We ran r²SCAN on Ca8Rh2In (C2) and found that its energy above the convex hull is 71 meV atom⁻¹, its cohesive energy (E_coh) is 3.01 eV per atom, its electronic density of states at the Fermi level N(EF) is 0.66 per eV per atom, its bare Sommerfeld coefficient is 17.1 mJ/(mol K²) and its ρ_calc is 3.03 g/cm³. When Zr2Co3Ga4 (Fmmm) is calculated with r²SCAN, the energy above the convex hull is 112 meV atom⁻¹, the cohesive energy (E_coh) is 4.45 eV per atom, the electronic density of states at the Fermi level N(EF) is 0.59 per eV per atom, the bare Sommerfeld coefficient is 12.60 mJ/(mol K²) and the ρ_calc is 7.95 g/cm³. When ordered MgIn0.5Ga0.5 (P4/mmm) is calculated with r²SCAN, the energy above the convex hull is 24 meV atom⁻¹, the cohesive energy (E_coh) is 2.30 eV per atom, the electronic density of states at the Fermi level N(EF) is 0.36 per eV per atom, the bare Sommerfeld coefficient is 1.70 mJ/(mol K²) and the ρ_calc is 4.70 g/cm³. We ran r²SCAN on YPt3 (P63/mmc) and found that its energy above the convex hull is 22 meV atom⁻¹, its cohesive energy (E_coh) is 6.33 eV per atom, its electronic density of states at the Fermi level N(EF) is 0.83 per eV per atom, its bare Sommerfeld coefficient is 7.84 mJ/(mol K²), its ρ_calc is 16.19 g/cm³ and its formation enthalpy with spin-orbit coupling is -0.990 eV per atom. In the lab, YPt3 (Pm-3m) shows a formation enthalpy of -348 kJ/mol, or -0.901 eV per atom (by direct synthesis calorimetry). We ran r²SCAN on NiPd2Pt7Sb2 (Cmmm) and found that its energy above the convex hull is 83 meV atom⁻¹, its cohesive energy (E_coh) is 4.97 eV per atom, its electronic density of states at the Fermi level N(EF) is 0.70 per eV per atom, its bare Sommerfeld coefficient is 19.8 mJ/(mol K²), its ρ_calc is 16.05 g/cm³ and its formation enthalpy with spin-orbit coupling is -0.143 eV per atom. We ran r²SCAN on Rb2PtRh2S4 (Fmmm) and found that its energy above the convex hull is 48 meV atom⁻¹, its cohesive energy (E_coh) is 4.14 eV per atom, its electronic density of states at the Fermi level N(EF) is 0.29 per eV per atom, its bare Sommerfeld coefficient is 6.21 mJ/(mol K²), its ρ_calc is 5.32 g/cm³ and its formation enthalpy with spin-orbit coupling is -0.811 eV per atom. We ran r²SCAN on BaAu5In2 (Pnma) and found that its energy above the convex hull is 0.0 meV atom⁻¹, its cohesive energy (E_coh) is 3.49 eV per atom, its electronic density of states at the Fermi level N(EF) is 0.35 per eV per atom, its bare Sommerfeld coefficient is 6.56 mJ/(mol K²), its ρ_calc is 12.24 g/cm³ and its formation enthalpy with spin-orbit coupling is -0.491 eV per atom. We ran r²SCAN on Nb3Mo2Ir (Cmmm) and found that its energy above the convex hull is 11 meV atom⁻¹, its cohesive energy (E_coh) is 6.59 eV per atom, its electronic density of states at the Fermi level N(EF) is 0.43 per eV per atom, its bare Sommerfeld coefficient is 6.00 mJ/(mol K²), its ρ_calc is 11.14 g/cm³ and its formation enthalpy with spin-orbit coupling is -0.317 eV per atom. When ErCuPb (P63mc) is calculated with r²SCAN (remark: 4f levels left out), the energy above the convex hull is 29 meV atom⁻¹, the electronic density of states at the Fermi level N(EF) is 0.12 per eV per atom, the bare Sommerfeld coefficient is 0.84 mJ/(mol K²), the ρ_calc is 11.13 g/cm³ and the formation enthalpy with spin-orbit coupling is -0.496 eV per atom. We ran r²SCAN on LaAg2Al2 (I4/mmm) and found that its energy above the convex hull is 29 meV atom⁻¹, its cohesive energy (E_coh) is 3.74 eV per atom, its electronic density of states at the Fermi level N(EF) is 0.52 per eV per atom, its bare Sommerfeld coefficient is 6.10 mJ/(mol K²) and its ρ_calc is 6.31 g/cm³. We ran r2SCAN+rVV10 on Ag6InCl12 (R-3) and found that its energy above the convex hull is 27 meV atom⁻¹, its cohesive energy (E_coh) is 2.75 eV per atom, its electronic density of states at the Fermi level N(EF) is 0.30 per eV per atom, its bare Sommerfeld coefficient is 13.3 mJ/(mol K²) and its ρ_calc is 4.44 g/cm³. When CaY3Cu4 (R-3m) is calculated with r²SCAN, the energy above the convex hull is 51 meV atom⁻¹, the cohesive energy (E_coh) is 3.92 eV per atom, the electronic density of states at the Fermi level N(EF) is 0.58 per eV per atom, the bare Sommerfeld coefficient is 10.96 mJ/(mol K²) and the ρ_calc is 5.56 g/cm³. When Li4Mn3HfS8 (R-3m) is calculated with r²SCAN, the energy above the convex hull is 28 meV atom⁻¹, the cohesive energy (E_coh) is 4.22 eV per atom, the electronic density of states at the Fermi level N(EF) is 0.32 per eV per atom, the bare Sommerfeld coefficient is 12.0 mJ/(mol K²), the ρ_calc is 3.83 g/cm³ and the formation enthalpy with spin-orbit coupling is -1.346 eV per atom. When HoIrSn (P-62m) is calculated with r²SCAN (remark: 4f levels left out), the energy above the convex hull is 0.0 meV atom⁻¹, the electronic density of states at the Fermi level N(EF) is 0.62 per eV per atom, the bare Sommerfeld coefficient is 4.35 mJ/(mol K²), the ρ_calc is 12.7 g/cm³ and the formation enthalpy with spin-orbit coupling is -0.945 eV per atom. When Sr4InN (Cmcm) is calculated with r2SCAN+rVV10, the energy above the convex hull is 24 meV atom⁻¹, the cohesive energy (E_coh) is 3.11 eV per atom, the electronic density of states at the Fermi level N(EF) is 0.50 per eV per atom, the bare Sommerfeld coefficient is 7.02 mJ/(mol K²) and the ρ_calc is 4.06 g/cm³. When ordered Pd3Te0.5Se0.5 (Amm2) is calculated with r²SCAN, the energy above the convex hull is 65 meV atom⁻¹, the cohesive energy (E_coh) is 3.86 eV per atom, the electronic density of states at the Fermi level N(EF) is 0.46 per eV per atom, the bare Sommerfeld coefficient is 4.32 mJ/(mol K²), the ρ_calc is 10.62 g/cm³ and the formation enthalpy with spin-orbit coupling is -0.182 eV per atom.